First-principles data

[HSE06] K₃Cu₂MgF₉ in P4/mmm, #123: sizes of the largest moments within atomic spheres (Cu) = 0.87 μB
[r²SCAN] GeO₂ in Ima2, #46, +2% uniaxial deformation along [100], cell otherwise fixed: lowest optical phonon at the zone centre (negative if imaginary) = 83.23 cm⁻¹, mean electronic relative permittivity = 2.296, long-wavelength refractive index (mean over directions) = 1.515 [experiment: unstrained GeO2 (P42/mnm): electronic permittivity = 4.1 (in the basal plane); unstrained GeO2 (amorphous): refractive index = 1.6 (glass)]
[r2SCAN+rVV10] chalcopyrite CuGaTe₂: mean on site force constant (Cu) = 73 N/m, mean on site force constant (Ga) = 126 N/m, mean on site force constant (Te) = 136 N/m
[r2SCAN with HSE06 band edges] K4Er3ScO8 in R-3m, Zr on Sc's site (remark: further charges may be stable; 4f levels left out): transition level above valence band (+1/0) = 4.63 eV, transition level below conduction band (+1/0) = 0.86 eV
[r²SCAN] corundum-type Mg₄Ta₂O₉, neutral oxygen vacancy, oxygen-rich environment, lattice site 6f at (x, y, z) = (0.29, 0, 0.25): unrelaxed formation energy = 6.52 eV, change of net moment = 0.0 μB
[r2SCAN + spin-orbit coupling] SrTeS₂ in C2/c, #15 (remark: The undoped crystal's own electrons and holes change the coefficient by 10 μV/K or more up to 10¹⁹ per cm³ at 900 K, and the second set's often at heavier doping and lower temperature too. Those values, of which some even have their sign reversed, hang on the gap, and on giving electrons and holes the same relaxation time. r2SCAN usually makes a gap too narrow. HSE06 gives these bands a gap of 1.45 eV): undoped conductivity over relaxation time (best conducting, 600 K) = 0.0031 ×10¹⁸ per Ω m s, undoped conductivity over relaxation time (best conducting, 900 K) = 0.10 ×10¹⁸ per Ω m s, undoped conductivity over relaxation time (second, 600 K) = 0.0030 ×10¹⁸ per Ω m s, undoped conductivity over relaxation time (second, 900 K) = 0.10 ×10¹⁸ per Ω m s, undoped conductivity over relaxation time (third, 600 K) = 0.00039 ×10¹⁸ per Ω m s, undoped conductivity over relaxation time (third, 900 K) = 0.013 ×10¹⁸ per Ω m s
[r²SCAN] Ca₃Pd₄Ge₄ in Immm, #71: states at the Fermi level = 0.41 per eV per atom
[r²SCAN] Ti₂IrRhCo₂Al₂ in P4̄m2, #115: lattice constant a = 4.227 Å, lattice constant c = 5.989 Å
[r²SCAN] monoclinic HfO₂, T/K = 600: median free path (heat carriers) = 15 nm, median speed (heat carriers) = 2.9 km/s, median lifetime (heat carriers) = 5.1 ps
[r²SCAN] MgSc₂GeO₆ in R3, #146, cell parameters taken from MgSc₂HfO₆: shear modulus (Hill average) = 73.76 GPa, Young's modulus (Hill average) = 182.2 GPa, elastic constant C11 = 253.6 GPa, elastic constant C12 = 94.26 GPa, elastic constant C13 = 41.19 GPa
[r²SCAN] Al₁₀Si₂O₁₉ in Pm, #6: static permittivity = 6
[r²SCAN] La₁₂Co₅In in Immm, #71, non-spin-polarized: volume = 28 Å³ per atom
[r²SCAN] orthorhombic NaClO₄ in Cmcm, #63: elastic constant (C11) = 53.6 GPa, elastic constant (C12) = 15.9 GPa, elastic constant (C13) = 4.3 GPa, elastic constant (C22) = 47.8 GPa, elastic constant (C23) = 14.6 GPa, elastic constant (C33) = 63.4 GPa
[PET-OMAD-S (machine-learned potential)] La₂Pd₂PBiO₂ in P4mm, #99, 10 GPa: lowest optical phonon at the zone centre (negative if imaginary) = -58.07 cm⁻¹
[r2SCAN + spin-orbit coupling] HgC4N2H4Br2 in C2/m, holes: Seebeck coefficient at 600 K (doping 1e+18 per cm³) = 708 μV/K, Seebeck coefficient at 600 K (doping 1e+19 per cm³) = 510 μV/K, Seebeck coefficient at 600 K (doping 1e+20 per cm³) = 311 μV/K, Seebeck coefficient at 600 K (doping 1e+21 per cm³) = 114 μV/K
[PET-MAD-S 1.6 (machine-learned potential)] Ge5Se4Te in I4/mmm: lowest optical phonon at the zone centre (negative if imaginary) = -113.4 cm⁻¹